| formula | space group | system | experiment | theory | remark | result |
|---|---|---|---|---|---|---|
| AgCuGa2Se4 | I-42m | - | - | HSE06 hybrid DFT | - | ΔHf -0.58 eV per atom |
| TiCuSi | Pnma | - | - | r2SCAN meta-GGA | - | percent a-axis strain at 1% volumetric strain 0.37; relative change in lattice constant b (%) for a volume expansion of 1% 0.30; % change in c per 1% change in cell volume 0.33 |
| Pm6CrSi2S14 | P1 | - | - | r2SCAN meta-GGA | - | average Pm Bader charge 1.98 e; average Cr Bader charge 1.20 e; average Si Bader charge 2.72 e; average S Bader charge -1.32 e |
| Cu3NbTe2Se2 | Cmm2 | - | - | r2SCAN meta-GGA | signs depend on the cell's orientation | second-order nonlinear coefficient d31 33.8 pm/V; second-order nonlinear coefficient d33 -20.7 pm/V; second-order nonlinear coefficient d32 -13.8 pm/V |
| cubic BaSnO3 | Pm-3m | - | smallest direct gap = 3.1 eV (cubic perovskite, single crystal, optical transmission), band gap = 2.99 eV (cubic perovskite, single crystal, 300 K, optical absorption) | GW (G0W0@r²SCAN) | - | calculated smallest direct gap 3.43 eV; quasi-particle pole strength at the valence band top 0.77; spectral weight of the quasiparticle peak at the CBM 0.84; calculated Eg (with SOC) 2.97 eV; calculated direct gap Eg,dir with spin-orbit coupling included 3.39 eV |
| MnRh4Ge2 | R-3m | - | - | r2SCAN meta-GGA | metallic, and in good metals electrons carry most of the heat | B/G ratio 2.46; longitudinal speed of sound 5.54 km s⁻¹; transverse sound velocity 2.85 km s⁻¹; average speed of sound 3.19 km s⁻¹; characteristic Debye temperature Θ 389 K; κph,min 1.1 W/(m·K) |
| Rb2Sb2OF10 | P2_1/c | - | - | r²SCAN+SOC | - | hole-band spin splitting 0.00 meV; valence-band spin-splitting constant 0.00 eV Å; SOC-induced conduction-band spin splitting 0.00 meV; spin-splitting coefficient αCB 0.00 eV Å |
| ZnAlGeN3 | I-42d | - | - | r2SCAN meta-GGA | - | net magnetic moment μ 0.00 μB per atom |
| ZnPtO3 | R-3 | holes | - | HSE06+SOC | - | Seebeck coefficient (1e+18 cm⁻³ doping, 900 K) 828 μV/K; Seebeck coefficient (1e+19 cm⁻³ doping, 900 K) 630 μV/K; Seebeck coefficient (1e+20 cm⁻³ doping, 900 K) 431 μV/K; Seebeck coefficient (1e+21 cm⁻³ doping, 900 K) 233 μV/K |
| Ca3Mo2O7 | Cc | - | - | r²SCAN+U | - | max. atomic moment 1.05 μB; magnetization 0.00 T; energy change from FM to the most stable non-FM ordering -39 meV per magnetic atom |
| Li2BaPt3 | P6/mmm | - | - | r2SCAN meta-GGA | - | modulus of rigidity 41 GPa; E 107 GPa |
| a-Sn33.33O66.67 | - | carbon substitutional on oxygen, mean over sites | - | HSE06 hybrid DFT | this method failed its lab check; a learned potential made the glass; often metastable | (2+/0) level relative to the valence band maximum 2.87 eV; (2+/0) level's depth below the conduction band minimum -0.56 eV |
| AlSiP | P3m1 | at 600 K | - | r2SCAN meta-GGA | - | lattice thermal conductivity along the a axis 41 W/(m·K); lattice thermal conductivity κl in the b direction 41 W/(m·K); phonon thermal conductivity parallel to c 35 W/(m·K) |
| Hf3C2N | P-3m1 | - | - | r2SCAN meta-GGA | - | ΔHf -1.41 eV per atom |
| Y3AuAl2 | P4/mmm | - | - | r2SCAN meta-GGA | - | bare intraband plasma frequency ħω_p 3.54 eV; minimum Drude plasma frequency over polarization directions 3.47 eV; lowest-energy plasmon 12.88 eV; −ε′/ε″ (633 nm) 0.00; solar energy absorption of an opaque layer 42 %; visible light transmittance of a 10 nm film 20 % |
| TiSn9O20 | C2/m | holes | - | r²SCAN+SOC | - | Seebeck coefficient (1e+18 cm⁻³ doping, 300 K) 550 μV/K; Seebeck coefficient (1e+19 cm⁻³ doping, 300 K) 353 μV/K; Seebeck coefficient (1e+20 cm⁻³ doping, 300 K) 169 μV/K; Seebeck coefficient (1e+21 cm⁻³ doping, 300 K) 47 μV/K |
| LaY3S4 | Cmmm | - | - | r2SCAN meta-GGA | - | number of 5d electrons per lanthanum atom in filled states 2.3; number of 4f electrons per lanthanum atom in filled states 0.2; centroid of the occupied La 4f PDOS (EF = 0) -2.49 eV; number of 4d electrons per yttrium atom in filled states 2.1; number of 3p electrons per sulfur atom in filled states 4.6; centroid of the occupied S 3p PDOS (EF = 0) -5.32 eV |
| Ba2YGaTe5 | Cmc2_1 | - | band gap = 1.08 eV (powder, diffuse reflectance) | HSE06 hybrid DFT | - | calculated smallest direct gap 1.08 eV; calculated Eg (with SOC) 0.82 eV |
| Cs3Li2NpBr9 | P-3m1 | - | - | r²SCAN+rVV10 | - | nearest-neighbour bond length d(Li–Br) 2.47 angstrom; nearest-neighbour bond length d(Np–Br) 2.75 angstrom; nearest-neighbour bond length d(Cs–Br) 3.70 angstrom |
| Sc6As2P3Se | C2/m | - | - | r2SCAN meta-GGA | - | mean atomic volume 19.6 Å³ per atom |
| amorphous 60.1SnO2·23.1In2O3·16.8Ga2O3 | - | - | - | r²SCAN+rVV10 | a learned potential made the glass | minimum thermal conductivity κ_min at room temperature from the Cahill model 0.97 W/(m·K); Cahill minimum lattice thermal conductivity κ_min at high temperature 1.1 W/(m·K); P-wave velocity VP 5.27 km s⁻¹; transverse sound velocity 2.73 km s⁻¹ |
| Ag9Au | Pmmm | - | - | DFT (PBEsol) | - | G_VRH 39.46 GPa; VRH Young's modulus 107.0 GPa; VRH Poisson's ratio 0.356; longitudinal wave velocity of the polycrystalline aggregate 3.898 km s⁻¹; polycrystalline shear wave velocity 1.843 km s⁻¹; Debye temperature from elastic constants 241.6 K |
| ScRuCuZn | Pmmm | - | - | r2SCAN meta-GGA | - | lightness (L*) 80; colour parameter a* 1; CIE 1976 b* coordinate 3; C* (CIELAB color) 3 |
| Ba2MgH6 (111) surface | Fm-3m | 18.4 Å film | - | HSE06 hybrid DFT | - | surface ionization potential 4.29 eV |